HSE06 run on Rb2BaSnTe4 (I-42m) finished: calculated VBM–CBM gap = 1.77 eV
HSE06 run on YPt3As (I4mm) finished: calculated VBM–CBM gap = 0.00 eV
PBEsol run on Fe5Pb (P2/m) finished: calculated VBM–CBM gap = 0.00 eV
r²SCAN+rVV10 run on LuScCCl2 (P3m1) finished: calculated VBM–CBM gap = 1.09 eV
evGW@r²SCAN run on Cs3VTe4 (I-43m) finished: calculated VBM–CBM gap = 3.26 eV
PBEsol run on foordite (SnNb2O6) finished: calculated VBM–CBM gap = 1.72 eV; vs experiment: band gap 2.3 eV
HSE06 run on SnNb2F11 (Ibam) finished: calculated VBM–CBM gap = 0.00 eV
HSE06 run on Mg2LaCuP3 (P63/mmc) finished: calculated VBM–CBM gap = 0.00 eV
PBEsol0 run on ZnGa2ZrN4 (I-4) finished: calculated VBM–CBM gap = 4.47 eV
PBEsol+D3(BJ) run on Al2PbBr6 (R3) finished: calculated VBM–CBM gap = 2.38 eV
GW (G₀W₀@r²SCAN) run on Ca6TiO8 (Fm-3m), start: r²SCAN finished: calculated VBM–CBM gap = 6.09 eV
HSE06 run on V4GaGe (P4/mmm), -1% biaxial strain in the (001) plane finished: calculated VBM–CBM gap = 0.00 eV